DFT results

Task: estimate the r2SCAN result for monoclinic AlNbO4 [C2/m].
Answer: abs(C_Q) for Nb 74.1 MHz and highest nuclear quadrupole resonance frequency of niobium 11.8 MHz

Q: What does r2SCAN give for MgNi2Si2 (100) [I4/mmm] (9.5 Å film)?
A: The calculated energy gap is 0.00 eV.

Task: estimate the r2SCAN result for Rb3ScSi2O7 [P6_3/mmc].
Answer: ΔE(VB1–VB2) 0.00 eV

Task: estimate the r2SCAN+rVV10 shifted to the HSE06 gap result for CdSb2F8 [C2/m].
Answer: index of refraction at 589 nm for light polarized 12° from the c-axis 1.65, index of refraction at 589 nm along a principal axis tilted 29° from a 1.72 and RI at 589 nm (along b) 1.73

Q: What does r2SCAN give for Mg14CuGa [P-6m2]?
A: The intraband plasma frequency is 5.07 eV, the rms electron group velocity at E_F is 8.06 ×10⁵ m/s, the ρ·λ is 16.6 ×10⁻¹⁶ Ω m², the smallest principal plasma frequency is 5.03 eV, the largest principal value of ω_p is 5.14 eV and the electrical resistivity times electron mean free path (ρ·λ) for transport along the best axis is 16.5 ×10⁻¹⁶ Ω m².

Task: estimate the PBEsol result for InGaBP3 (010) [Cm] (5.5 Å film).
Answer: calculated energy gap 0.30 eV

Q: What does r2SCAN give for AgCO2 [P2_1/c] (remark: without LO-TO splitting)?
A: The highest Γ-point phonon frequency is 1653 cm-1.

Task: estimate the PBEsol result for NiCo3Ge3Si [R3] (-2.4% biaxial strain in the (10-10) plane, other dimensions held).
Answer: DOS within ~0.2 eV of E_F 0.404 states/eV per atom, ΔE vs. the undeformed cell 20.19 meV per atom and half-trace of the in-plane stress tensor (compression negative) -12.36 GPa

Q: What does r2SCAN+rVV10 give for Sr2Sc2Sb2S [I4/mmm]?
A: The lightness (L*) is 65, the a* coordinate in CIELAB color space is 0.00, the CIE b* is -3 and the C*_ab is 3.

Q: What does r2SCAN give for Fe3CoB4 [Pm]?
A: The calculated density is 7.03 g/cm³, the energy above the convex hull of competing phases is 30 meV per atom, the cohesive energy is 5.68 eV/atom and the D(E_F) is 0.41 per eV per atom.

Task: estimate the r2SCAN+rVV10 with HSE06 band edges result for TaBO4(110) [I4_1/amd]/SiSe2(110) [Ibam].
Answer: ΔE_v (TaBO4 relative to SiSe2) -2.93 eV and ΔE_c (TaBO4 relative to SiSe2) -0.293 eV

Task: estimate the r2SCAN with HSE06 band edges result for a sulfur-for-fluorine substitution in LaSeF [P6_3/mmc] (in the growth that favours it most).
Answer: formation energy with the Fermi level at midgap 1.91 eV

Q: What does r2SCAN+rVV10 with HSE06 band edges give for a silicon-for-arsenic substitution in LaAs2 [P2_1/c] (site 4e at 0.28 0.62 0.45, in the growth that favours it most)?
A: The formation energy (charge +1, Fermi level at VBM) is 1.44 eV, the formation energy (charge 0, Fermi level at VBM) is 1.37 eV and the formation energy (charge -1, Fermi level at VBM) is 1.55 eV.

Task: estimate the r2SCAN+rVV10 result for Na2CaP2S6·8H2O [C2/c].
Answer: volume 12.1 Å³ per atom
As measured, Na2CaP2S6·8H2O (C2/c) has a volume of 12.41 Å³/atom (223 K, diffraction).

Q: What does r2SCAN give for CaPd2O2(SeO4) [P-1]?
A: The volume is 13.9 Å³ per atom.

Task: estimate the HSE06 result for In3V2NiSe6 [P-62m] (remark: doubtful: the cell and its end members may not have kept one structure).
Answer: enthalpy of mixing ΔH_mix from the P-6m2 end members InVSe2 and InNiSe2 -62.00 meV per atom